- NiI2 [Pnnm]: r2SCAN+rVV10 ρ_calc 6.13 g/cc, decomposition energy (negative if stable) 88 meV atom⁻¹, E_coh 2.86 eV atom⁻¹; vs measured: NiI2 (CdCl2 type, R-3m): density 5.834 g/cm³ (298 K); NiI2 (R-3m): cohesive energy 2.48 eV per atom (heats of formation)
- cesium scandium tin oxide Cs2Sc2Sn3O10 [C2/m], spin polarisation off: DFT-r2SCAN heat of formation -2.4 eV atom⁻¹
- Lu2InC [P63/mmc]: DFT-r2SCAN ρ_calc 9.45 g/cc, decomposition energy (negative if stable) 17 meV atom⁻¹, E_coh 5.26 eV atom⁻¹, D(EF) 0.38 per eV per atom
- zincblende carborundum, P = 4 GPa: GFN1-xTB (tight binding) mean atomic volume 11 Å3/atom; vs measured: SiC (F-43m) at ambient pressure: volume 10.35 Å³/atom (diffraction)
- thorium platinum hydride ThPtH6 [P-6]: DFT-r2SCAN ρ_calc 10.13 g/cc, decomposition energy (negative if stable) 105 meV atom⁻¹, E_coh 3.51 eV atom⁻¹, D(EF) 0.07 per eV per atom
- FeRhIr4 intermetallic [Pmmm]: DFT-r2SCAN ρ_calc 18.60 g/cc, decomposition energy (negative if stable) 47 meV atom⁻¹, E_coh 6.48 eV atom⁻¹, D(EF) 0.90 per eV per atom
- Ag3AuBr4 [P-42m]: vdW-DF-cx ρ_calc 6.91 g/cc, decomposition energy (negative if stable) 114 meV atom⁻¹
- lithium strontium niobium oxide LiSr3NbO6 [R-3c]: DFT-HSE06 calculated Eg^dir 4.96 eV, ρ_calc 4.94 g/cc, decomposition energy (negative if stable) -10 meV atom⁻¹
- barium iron oxide BaFeO2 [P4/mmm]: r2SCAN+U heat of formation -2.2 eV atom⁻¹
- NbO2F [Cc]: r2SCAN+rVV10 (remark: without LO-TO splitting) maximum zone-center phonon frequency (no LO-TO splitting) 971 cm⁻¹
- ZrCu2Zn intermetallic [Fm-3m]: DFT-r2SCAN integrated solar absorptance A_sol of an optically flat surface 47 %, plasmonic figure of merit −ε′/ε″ at 633 nm 0.21, reflectance at 633 nm 50 %, luminous transmittance T_lum at a film thickness of 10 nm 41 %
- RhCuAl2 [P3m1]: optB88-vdW (remark: doubtful) DOS near EF (about ±0.2 eV) 0.475 states/eV per atom
- CaGa2Al [I41/amd]: r2SCAN+rVV10 heat of formation -0.5 eV atom⁻¹
- rutile-type ruthenia, lattice parameters set to RhO2 values: DFT-r2SCAN DOS near EF (about ±0.2 eV) 0.492 states/eV per atom, direction-averaged Drude plasma frequency 3.524 eV, ωp (basal plane) 3.572 eV, ħω_p,c 3.427 eV, ⟨ρλ⟩ (orientational average) 13.21 10⁻¹⁶ Ω m², in-plane ρ0 × λ (⊥ c) 12.90 10⁻¹⁶ Ω m²; vs measured: unstrained RuO2 (P42/mnm): plasma energy 5.22 eV (Drude term of Drude-Lorentz fit, bulk), plasma energy 3.16 eV (in the basal plane, reflectivity)
- Al4As3P [P-43m]: PET-OMAD-S (machine-learned potential) Voigt–Reuss–Hill shear modulus 37.26 GPa, aggregate Young's modulus Y (VRH) 95.10 GPa, ω_max(Γ) of the simulation cell 390.9 cm⁻¹, mixing energy relative to AlAs and AlP in the F-43m structure 3.763 meV atom⁻¹, ν (Hill average) 0.276, HV (empirical estimate) 5.626 GPa
- lanthanum iridium germanide LaIrGe [P4/nmm]: r2SCAN+rVV10 ρ_calc 10.27 g/cc, E_coh 6.16 eV atom⁻¹, D(EF) 0.457 per eV per atom